Simulation summary

When SrCuFeS$_3$ (Cmcm) is calculated with r2SCAN, the cell volume per atom is 19.0 Å^3/atom. When Rb (rubidium) (Im$\bar{3}$m) is calculated with PBEsol, the cell volume per atom is 86.2 Å^3/atom. Measurements on it find a volume of 88.14 Å³/atom (77 K, diffraction). When NbW$_3$CN$_3$ (Cm) (under biaxial strain of +3% in the (001) plane) is calculated with PBE, the cell volume per atom is 11.0 Å^3/atom. When zinc-blende AlP (F-43m) (-1.5% uniaxial strain along [110]) is calculated with PET-OMat-S (machine-learned potential), the cell volume per atom is 20.7 Å^3/atom. We ran PBE on hcp cadmium (P6$_3$/mmc) and found that its cell volume per atom is 21.5 Å^3/atom. Measurements on it find a volume of 21.59 Å³/atom (diffraction). We ran PBEsol on rutile tin dioxide (P4$_2$/mnm) (under biaxial strain of +2.25% in the (001) plane) and found that its cell volume per atom is 12.6 Å^3/atom. In experiments on unstrained SnO2 (P42/mnm), the volume is 11.92 Å³/atom (diffraction). We ran r2SCAN on Ba$_2$OTe (P4/nmm) and found that its cell volume per atom is 32.4 Å^3/atom. In the lab, Ba2OTe (P4/nmm) shows a volume of 31.49 Å³/atom (200 K, diffraction). We ran r2SCAN on LuUB$_8$ (Cmmm) and found that its cell volume per atom is 9.9 Å^3/atom. We ran r2SCAN on Mg2NI (Pna21) and found that its cell volume per atom is 21.6 Å^3/atom. When Li$_2$BeH$_4$ (lithium tetrahydroberyllate) (Fd$\bar{3}$m) is calculated with r2SCAN, the cell volume per atom is 7.4 Å^3/atom. As measured, Li2BeH4 (P21/c) has a volume of 8.76 Å³/atom (293 K, diffraction). We ran PBE on hcp hafnium (P6$_3$/mmc) and found that its cell volume per atom is 22.5 Å^3/atom. Experimentally, it has a volume of 22.35 Å³/atom (diffraction). When Ca$_2$Zn$_2$HfN$_4$ (C2/m) is calculated with r2SCAN, the cell volume per atom is 13.7 Å^3/atom. We ran PBEsol on CdHgSSe (P3m1) and found that its cell volume per atom is 26.9 Å^3/atom. When MnSeO$_3$ (manganese selenite) (Pnma) is calculated with r²SCAN+U+rVV10, the cell volume per atom is 12.2 Å^3/atom. Measurements on MnSeO3 (Pnma) find a volume of 12.33 Å³/atom (diffraction). When NaNCO (R3m) (+1.5% biaxial strain in the (0001) plane) is calculated with PET-MAD-S 1.6 (machine-learned potential), the cell volume per atom is 14.3 Å^3/atom. In the lab, unstrained NaNCO (R3m) shows a volume of 13.93 Å³/atom (diffraction). When ReAlSi (P4/nmm) is calculated with r2SCAN, the cell volume per atom is 13.5 Å^3/atom.